Calculated properties

compound & space group & system & theory & result & experimental value \\
\hline
Cs$_{3}$CuPdS$_{4}$ & Cmc2$_{1}$, orthorhombic & element: Cu & harmonic phonons in HSE06 (as a correction to r²SCAN's) & ratio of the lowest phonon gap's upper edge to its lower (1 if there is no gap) by HSE06 1.12; zero-point energy by HSE06 28.7 meV per atom; vibrational entropy at 298 K by HSE06 374.4 J/(mol K); harmonic heat capacity at 298 K by HSE06 209.7 J/(mol K); mean frequency of Cu's vibrations by HSE06 202 cm⁻¹; mean force constant of Cu by HSE06 209 N/m & - \\
ordered SrTe$_{0.25}$S$_{0.75}$ & Pm$\bar{3}$m, cubic & - & PET-OMAD-S (machine-learned potential) & mean linear thermal expansion coefficient at 300 K 17.03 10⁻⁶/K; mean Grüneisen parameter at 300 K 1.734; heat capacity at constant pressure at 300 K 49.28 J/(mol K); entropy at 298.15 K 77.26 J/(mol K) & - \\
cubic diamond (C) & - & - & PET-OMAD-S (machine-learned potential) & mean linear thermal expansion coefficient at 300 K 1.258 10⁻⁶/K; mean Grüneisen parameter at 300 K 0.827; heat capacity at constant pressure at 300 K 6.557 J/(mol K); entropy at 298.15 K 2.480 J/(mol K) & linear thermal expansion coefficient 1 10⁻⁶/K (diamond, below 500 C), Grüneisen parameter 1.1 (diamond, derived from expansion, compressibility and heat capacity), heat capacity 6.113 J/(mol K) (diamond, 298 K), standard entropy 2.4 J/(mol K) (diamond, 298 K) \\
Li$_{2}$RhAl & F$\bar{4}$3m, cubic & - & PBEsol & lowest optical phonon at the zone centre (negative if imaginary) 234.4 cm⁻¹; mean linear thermal expansion coefficient at 300 K 13.45 10⁻⁶/K; mean Grüneisen parameter at 300 K 1.319; heat capacity at constant pressure at 300 K 85.92 J/(mol K); entropy at 298.15 K 91.84 J/(mol K) & - \\
LiAlP$_{2}$S$_{6}$ & P312, trigonal & element: Li & r²SCAN+rVV10, harmonic, at constant volume & harmonic heat capacity at 298 K by r2SCAN 209 J/(mol K) & - \\
β-BaCu$_{4}$S$_{3}$ & - & - & a learned potential, quasi-harmonic to first order, at constant pressure, on a structure that the potential relaxed and DFT didn't & heat capacity at constant pressure at 300 K by a learned potential 191.2 J/(mol K) & - \\
MgZn$_{2}$Se$_{3}$ & I$\bar{4}$m2, tetragonal & - & PET-OMAD-S (machine-learned potential) & lowest optical phonon at the zone centre (negative if imaginary) 60.07 cm⁻¹; mean linear thermal expansion coefficient at 300 K 6.528 10⁻⁶/K; mean Grüneisen parameter at 300 K 0.663; heat capacity at constant pressure at 300 K 141.30 J/(mol K); entropy at 298.15 K 213.90 J/(mol K) & - \\
akimotoite (MgSiO3) & R-3 & at 6 GPa & PET-OMAD-S (machine-learned potential) & lowest optical phonon at the zone centre (negative if imaginary) 293.0 cm⁻¹; mean linear thermal expansion coefficient at 300 K 5.695 10⁻⁶/K; thermal expansion coefficient across the c axis at 300 K 5.588 10⁻⁶/K; thermal expansion coefficient along the c axis at 300 K 5.909 10⁻⁶/K; mean Grüneisen parameter at 300 K 1.258; heat capacity at constant pressure at 300 K 78.70 J/(mol K) & MgSiO3 (R-3) at ambient pressure: linear thermal expansion coefficient 8.13 10⁻⁶/K (298 to 876 K, X-ray cell volumes); MgSiO3 (enstatite, Pbca) at ambient pressure: Grüneisen parameter 1.23 (300 K); MgSiO3 (ilmenite, R-3) at ambient pressure: linear thermal expansion coefficient 10 10⁻⁶/K (along c, 298 to 876 K), heat capacity 78 J/(mol K) (300 K) \\
GaAl3As4 & P-43m & - & PBEsol & lowest optical phonon at the zone centre (negative if imaginary) 79.13 cm⁻¹; mean linear thermal expansion coefficient at 300 K 4.390 10⁻⁶/K; mean Grüneisen parameter at 300 K 0.581; heat capacity at constant pressure at 300 K 179.36 J/(mol K); entropy at 298.15 K 232.40 J/(mol K) & - \\
ScNbN$_{2}$ & P6$_{3}$/mmc, hexagonal & - & PBEsol, quasi-harmonic to first order, at constant pressure & heat capacity at constant pressure at 300 K by PBEsol 72.0 J/(mol K) & - \\
antiperovskite Ni$_{3}$InN & - & - & PBEsol & lowest optical phonon at the zone centre (negative if imaginary) 120.3 cm⁻¹; mean linear thermal expansion coefficient at 300 K 10.99 10⁻⁶/K; mean Grüneisen parameter at 300 K 2.110; heat capacity at constant pressure at 300 K 112.75 J/(mol K); entropy at 298.15 K 145.35 J/(mol K) & - \\
Sr4H4BrCl3 & I4mm & - & PBEsol & mean electronic relative permittivity 3.810; mean linear thermal expansion coefficient at 300 K 20.61 10⁻⁶/K; mean Grüneisen parameter at 300 K 1.633; heat capacity at constant pressure at 300 K 228.2 J/(mol K); entropy at 298.15 K 322.2 J/(mol K); long-wavelength refractive index (mean over directions) 1.952 & - \\
TiMoH$_{3}$ & P4/nmm, tetragonal & element: H & a learned potential, harmonic, on a structure that the potential relaxed and DFT didn't & ratio of the lowest phonon gap's upper edge to its lower (1 if there is no gap) by a learned potential 3.58; zero-point energy by a learned potential 158.0 meV per atom; vibrational entropy at 298 K by a learned potential 58.0 J/(mol K); mean frequency of H's vibrations by a learned potential 1277 cm⁻¹; root-mean-square displacement of H along one axis at 298 K by a learned potential 0.126 Å & - \\
CsOsO3F3 & R3 & - & r²SCAN+rVV10, harmonic & zero-point energy by r2SCAN 61.4 meV per atom; vibrational entropy at 298 K by r2SCAN 230.4 J/(mol K) & - \\
Li$_{4}$SiO$_{4}$ & Cm, monoclinic & - & r²SCAN, harmonic, at constant volume & harmonic heat capacity at 298 K by r2SCAN 148.5 J/(mol K) & Li4SiO4 (P21/m): heat capacity 163.6 J/(mol K) (300 K) \\
BeHgS$_{2}$ & P$\bar{4}$m2, tetragonal & - & PBEsol & mean linear thermal expansion coefficient at 300 K 6.662 10⁻⁶/K; mean Grüneisen parameter at 300 K 0.817; heat capacity at constant pressure at 300 K 85.60 J/(mol K); entropy at 298.15 K 116.28 J/(mol K) & - \\
fluorite-type CoF$_{2}$ & - & - & PBEsol, harmonic & harmonic heat capacity at 298 K by PBEsol 64.5 J/(mol K) & CoF2 (P42/mnm): heat capacity 68.8 J/(mol K) (single crystal, 298 K) \\
Na$_{2}$LiCu$_{3}$N$_{2}$ & C2/m, monoclinic & - & PBEsol, harmonic & ratio of the lowest phonon gap's upper edge to its lower (1 if there is no gap) by PBEsol 1.13; zero-point energy by PBEsol 51.5 meV per atom; vibrational entropy at 298 K by PBEsol 218.4 J/(mol K) & - \\
SrMg$_{3}$Ga & P4/nmm, tetragonal & - & PBEsol, harmonic & ratio of the lowest phonon gap's upper edge to its lower (1 if there is no gap) by PBEsol 1; zero-point energy by PBEsol 28.1 meV per atom; vibrational entropy at 298 K by PBEsol 180.5 J/(mol K); harmonic heat capacity at 298 K by PBEsol 118.5 J/(mol K) & - \\
Sc3InO & Pm-3m & - & PBEsol, quasi-harmonic to first order, at constant pressure & heat capacity at constant pressure at 300 K by PBEsol 115.5 J/(mol K) & - \\
epsilon-FeSi & P213 & at 12 GPa & PBEsol & lowest optical phonon at the zone centre (negative if imaginary) 223.8 cm⁻¹; mean linear thermal expansion coefficient at 300 K 5.577 10⁻⁶/K; mean Grüneisen parameter at 300 K 1.525; heat capacity at constant pressure at 300 K 40.30 J/(mol K); entropy at 298.15 K 33.96 J/(mol K) & FeSi (P213) at ambient pressure: linear thermal expansion coefficient 15.7 10⁻⁶/K (polycrystal, 273 K, dilatometry), heat capacity 11.4 cal/(mol K) (298 K), standard entropy 11 cal/(mol K) (298 K) \\
Mg(OH)$_{2}$ & Pmn2$_{1}$, orthorhombic & - & r²SCAN+D3, harmonic & ratio of the lowest phonon gap's upper edge to its lower (1 if there is no gap) by r2SCAN 3.47; zero-point energy by r2SCAN 168.8 meV per atom; vibrational entropy at 298 K by r2SCAN 59.0 J/(mol K) & Mg(OH)2 (brucite, P-3m1): standard entropy 63.18 J/(mol K) (298 K, calorimetry) \\
La$_{2}$Rh$_{3}$Si$_{5}$ & Ibam, orthorhombic & - & PBEsol, quasi-harmonic to first order, at constant pressure, with the electrons' part, if any & heat capacity at constant pressure at 300 K by PBEsol 233 J/(mol K) & - \\
ordered LaAs$_{0.5}$P$_{0.5}$ & P4/mmm, tetragonal & - & PET-OMAD-S (machine-learned potential) & mean linear thermal expansion coefficient at 300 K 5.939 10⁻⁶/K; mean Grüneisen parameter at 300 K 0.897; heat capacity at constant pressure at 300 K 48.68 J/(mol K); entropy at 298.15 K 84.24 J/(mol K) & - \\